Sc5Co4Ge [P4/mmm] | DFT-r2SCAN | volume: 16 Å³/atom
HgGeTe [No. 156] | r²SCAN+rVV10 | volume: 27 Å³/atom
La2CuCoO6 [No. 14] | r²SCAN+U | volume: 12 Å³/atom
AlB3Sb3As [Pm] | DFT-HSE06 | volume: 19 Å³/atom
Fe2IrO6 [No. 136] | r²SCAN+U | volume: 10 Å³/atom
C10H8Cl2O4 [No. 2] | r²SCAN+rVV10 | volume: 11 Å³/atom; vs experiment: volume 11.64 Å³/atom (295 K, diffraction)
AuCu3-type USn3 | DFT-r2SCAN | volume: 26 Å³/atom; vs experiment: volume 24.49 Å³/atom (diffraction)
Pb2VO2(SeO3)2Cl [No. 4] | DFT-r2SCAN | volume: 16 Å³/atom; vs experiment: volume 15.75 Å³/atom (293 K, diffraction)
Cs2CrNp2Se6 [No. 12] | r²SCAN+rVV10 | volume: 33 Å³/atom
TaCrIr6 [No. 123] | DFT-PBEsol | volume: 14 Å³/atom
TaNb2Mn3 [I4/mmm], I4/mmm order with 56% unlike pairs | MACE-MPA-0 (machine-learned potential) | volume: 14 Å³/atom
FeNi2 [No. 62] | DFT-r2SCAN | volume: 11 Å³/atom
La4Pt3Au [No. 25] | DFT-r2SCAN | volume: 26 Å³/atom
La3IrO [No. 62] | DFT-r2SCAN | volume: 24 Å³/atom
Nb2Cr3Co [No. 166] | HSE03 | volume: 13 Å³/atom
Rb3Tl2InCl6 [No. 12] | r²SCAN+rVV10 | volume: 34 Å³/atom
KGdTe2 [No. 166], +1.6% uniaxial strain along [0001] | DFT-r2SCAN | volume: 37 Å³/atom; vs experiment: unstrained KGdTe2 (R-3m): volume 35.66 Å³/atom (diffraction)
CrNb2S6 [No. 12] | r²SCAN+rVV10 | volume: 20 Å³/atom
Mn2PdNi6 [No. 12] | DFT-PBEsol | volume: 11 Å³/atom
LiAlS2 [I-42d] | PET-MAD-S 1.6+D3(BJ) (machine-learned potential) | volume: 19 Å³/atom
SrCaPt3Zn [R3m] | DFT-HSE06 | volume: 19 Å³/atom
YSiB [No. 187] | DFT-r2SCAN | volume: 15 Å³/atom
In2CrF6 [No. 2] | r²SCAN+U | volume: 14 Å³/atom
AgRhAl4Cu4 [No. 83] | DFT-PBEsol | volume: 13 Å³/atom